## C$_{2}$N$_{2}$Se$_{4}$ (space group P2$_{1}$/c, #14)
HSE06+D3(BJ) results
remark: doubtful: it includes the strain energy of another functional's geometry
ΔE$_{f}$: 0.48 eV atom⁻¹

## RbCsTe$_{3}$ (space group Cc, #9), neutral $\mathrm{Rb_{i}}$ defect, 30-atom cell, from the pure elements
DFT-r2SCAN results
remark: doubtful: it includes the strain energy of another functional's geometry
defect formation energy: 0.27 eV

## CuSr$_{2}$Li$_{7}$N$_{4}$ (space group Imm2, #44)
DFT-r2SCAN results
splitting of the top two valence bands: 0.03 eV

## HgZnPt$_{2}$Hf$_{2}$ (space group C2/m, #12), +0.8% biaxial strain in the (001) plane
SevenNet-l3i5 (machine-learned potential) results
softest optical mode frequency at q = 0 (negative if unstable): 38.78 cm⁻¹

## Fe3Al2B2 (space group Cmmm)
DFT-r2SCAN results
stabilisation energy of spiral magnetic order with respect to the lowest-energy collinear order: 0.0 meV per magnetic atom
angular deviation δθ from collinearity for the nearest twisted spin pair in the magnetic spiral: 0.00 degrees
turn angle per unit length of the magnetic spiral: 0 ° per nm

## ZnNaKCl$_{4}$ (space group P2$_{1}$/m, #11)
r2SCAN+rVV10 results
ΔE$_{f}$: -1.89 eV atom⁻¹

## Y3WB7 (space group Cmcm), holes
r2SCAN + spin-orbit coupling results
remark: The undoped crystal's own electrons and holes change the coefficient by 10 μV/K or more up to 10²¹ per cm³ at 300 K, up to 10²¹ at 600 K and up to 10²¹ at 900 K, and the second set's often at heavier doping and lower temperature too. Those values, of which some even have their sign reversed, hang on the overlap, and on giving electrons and holes the same relaxation time. r2SCAN can close a real gap. HSE06 gives these bands no gap
Seebeck coefficient α for a doping density of 1e+18/cm³ at 600 K: -7 uV/K
Seebeck coefficient α for a doping density of 1e+19/cm³ at 600 K: -6 uV/K
Seebeck coefficient α for a doping density of 1e+20/cm³ at 600 K: -1 uV/K
Seebeck coefficient α for a doping density of 1e+21/cm³ at 600 K: 39 uV/K

## ScLiO$_{2}$ (space group R-3m, #166), carriers: electrons
PBEsol, with the gap widened to HSE06's results
ion-clamped dielectric constant (E$_{g}$ increased to the HSE06 value): 3.6
static dielectric constant ε$_{0}$ with a scissor correction to the HSE06 gap: 22.8

## SrMgF4 (space group P21)
DFT-r2SCAN results
electron density-of-states effective mass: 0.55 mₑ
effective density of states for electrons at T = 300 K: 1e+19 cm⁻³
ΔE to next CB: 0.37 eV
hole eff. mass: 10 mₑ
density-of-states mass m$_{d}$* for holes: 11 mₑ
VB effective density of states at 300 K: 9.1e+20 cm⁻³

## SnAl$_{2}$Pd$_{8}$ (space group Immm, #71)
DFT-r2SCAN results
minimum Pd–Al interatomic distance: 2.56 Å
smallest palladium–palladium separation d$_{min}$: 2.68 Å
minimum Pd–Sn interatomic distance: 2.74 Å

## HfNi6Sn (space group P4/mmm)
DFT-r2SCAN results
hafnium electric field gradient (V$_{zz}$): 4.67 ×10²¹ V/m²
asymmetry parameter of the electric field gradient at Hf: 0.00
unsigned quadrupole coupling constant (QCC) of Hf: 381 MHz
highest nuclear quadrupole resonance frequency of hafnium: 81.6 MHz
tin electric field gradient (V$_{zz}$): 0.72 ×10²¹ V/m²
asymmetry parameter of the electric field gradient at Sn: 0.00

## HfV$_{2}$MgO$_{6}$ (space group R3, #146), $\mathrm{Zr_{Hf}}$ defect, 1 in 4
DFT-r2SCAN results
total spin moment per cell: 16 Bohr magnetons
max. atomic spin moment m$_{s}$: 1.659 Bohr magnetons

## InZnIr$_{2}$Co$_{2}$Ti$_{2}$ (space group P-4m2, #115)
DFT-r2SCAN results
intraband plasma frequency: 3.72 eV
root-mean-square Fermi velocity: 5.09 ×10⁵ m/s
ρλ: 18.3 ×10⁻¹⁶ Ω m²
lowest plasma frequency ω$_{p}$: 3.58 eV
max. plasma freq.: 3.79 eV
product of resistivity and electron mean free path along the most favourable axis: 18.2 ×10⁻¹⁶ Ω m²

## Ho$_{2}$O$_{3}$ (space group C2/m, #12)
DFT-r2SCAN results
average net Bader charge per Ho atom: 2.15 e
average net Bader charge per O atom: -1.44 e

## Au$_{2}$Cu$_{3}$La (space group P6/mmm, #191)
DFT-r2SCAN results
computed electronic band gap E$_{g}$ with SOC included: 0.00 eV

## PtPbKBr$_{6}$ (space group P1, #1)
r2SCAN+rVV10 results
hole effective mass at 19° from the c* axis: 2.5 mₑ
effective mass of holes at an angle of 15° to [1−10]: 4.2 mₑ
effective mass of holes at an angle of 13° to [110]: 43 mₑ

## YPdGa (space group Pnma)
DFT-r2SCAN results
theoretical density: 7.48 g/cm^3
energy above the convex hull of competing phases: -44 meV atom⁻¹
cohesive energy: 4.64 eV atom⁻¹
total density of states (TDOS) at E$_{F}$: 0.56 per eV per atom

## In$_{2}$AgLa (space group I4/mmm, #139)
DFT-r2SCAN results
lanthanum electric field gradient (V$_{zz}$): 2.43 ×10²¹ V/m²
asymmetry parameter of the electric field gradient at La: 0.00
unsigned quadrupole coupling constant (QCC) of La: 12.1 MHz
highest nuclear quadrupole resonance frequency of lanthanum: 2.59 MHz
silver electric field gradient (V$_{zz}$): 0.45 ×10²¹ V/m²
asymmetry parameter of the electric field gradient at Ag: 0.00

## BaPd2S4 (space group P21/m), electrons
HSE06 + spin-orbit coupling results
Seebeck coefficient α for a doping density of 1e+18/cm³ at 900 K: -625 uV/K
Seebeck coefficient α for a doping density of 1e+19/cm³ at 900 K: -427 uV/K
Seebeck coefficient α for a doping density of 1e+20/cm³ at 900 K: -235 uV/K
Seebeck coefficient α for a doping density of 1e+21/cm³ at 900 K: -82 uV/K

## SnAgAu$_{2}$ (space group Pm, #6)
HLE17 results
D(E) averaged from about 0.2 eV below to about 0.2 eV above E$_{F}$: 0.319 states/eV per atom
average Fermi velocity: 9.430 10⁵ m/s

## C$_{20}$H$_{14}$O$_{4}$ (space group P-1, #2)
r2SCAN+rVV10 shifted to the HSE06 gap results
static refractive index n(0): 1.91
electronic contribution to the dielectric constant: 3.66
index of refraction at 589 nm: 2.02
birefringence in the long-wavelength limit: 0.507
double refraction for 589 nm light: 0.640
ν$_{d}$: 9.1

## Hf3TaC4 (space group P4/mmm)
PET-MAD-S 1.6 (machine-learned potential) results
ΔE$_{f}$: -1.04 eV atom⁻¹

## La$_{5}$P$_{4}$S (space group I4/mmm, #139)
r2SCAN+rVV10 results
average net Bader charge per La atom: 1.69 e
average net Bader charge per P atom: -1.75 e
average net Bader charge per S atom: -1.46 e

## FeCsF$_{6}$ (space group R-3, #148)
DFT-r2SCAN results
net magnetic moment μ: 0.38 Bohr magnetons per atom

## NiKAsO$_{4}$ (space group R-3, #148)
DFT-HSE06 results
size of the largest magnetic moment inside any nickel atomic sphere: 1.73 Bohr magnetons
experimental value: ordered moment 1.8 μB (for Ni, neutron powder diffraction)

## La3TeI7 (space group P3m1)
r2SCAN+rVV10 results
average net Bader charge per La atom: 1.84 e
average net Bader charge per Te atom: -1.05 e
average net Bader charge per I atom: -0.64 e

## RbBC (space group P6$_{3}$/mmc, #194)
DFT-HSE06 results
computed VBM–CBM gap: 0.65 eV

## HgPtCs$_{2}$H$_{6}$ (space group P-3m1, #164)
r2SCAN + spin-orbit coupling results
r2SCAN+SOC band gap: 2.69 eV

## Al$_{2}$Ga$_{3}$Ca$_{2}$ (space group C2/m, #12)
DFT-r2SCAN results
modulus of elasticity in shear: 36.2 GPa
E: 88.6 GPa
lateral contraction ratio ν: 0.22
theoretical density: 3.88 g/cm^3
bulk modulus: 51.8 GPa
universal anisotropy index A^U: 0.41

## Hg3Zn2Te5 (space group I-4m2), +1.2% uniaxial strain along [001]
BEEF-vdW results
remark: doubtful: the result may have an error that comes from the set-up or the analysis
softest optical mode frequency at q = 0 (negative if unstable): -62.35 cm⁻¹

## Ni14ZnAl (space group Amm2)
DFT-r2SCAN results
N(E$_{F}$): 1.01 per eV per atom

## La2Ir4CuP3 (space group P-4m2), Sb substituting for P (5-fold site), 1 in 9
DFT-HSE06 results
remark: doubtful: it includes the strain energy of another functional's geometry
ΔE$_{sub}$: 1.07 eV